compound, symmetry, functional, result, measured
Y4AuAsTe2, P2/m, r²SCAN+rVV10, reflectivity for light of wavelength 450 nm 33 %; reflectivity for light of wavelength 550 nm 26 %; reflectivity for light of wavelength 633 nm 24 %; reflectivity for light of wavelength 650 nm 23 %, -
iodine chloride (ICl), Cmcm, r²SCAN+D3(BJ), atomic volume 34.7 Å3/atom, ICl (P21/c): volume = 35.72 Å³/atom (diffraction)
TlAs4O6I, P6/mmm, r²SCAN+rVV10, EFG Vzz (O) 10.2 ×10²¹ V/m²; (Vxx − Vyy)/Vzz at the O site 0.84; size of the O NMR quadrupolar coupling CQ 6.31 MHz; highest O NQR frequency 1.71 MHz; EFG Vzz (I) 3.80 ×10²¹ V/m²; (Vxx − Vyy)/Vzz at the I site 0.00, -
TlAsTe2, R3m, r²SCAN+rVV10, energy above hull (E_hull) 23 meV/atom; cohesive energy 2.72 eV/atom; D_calc 7.30 g/cm³; E_form (SOC) -0.090 eV/atom, -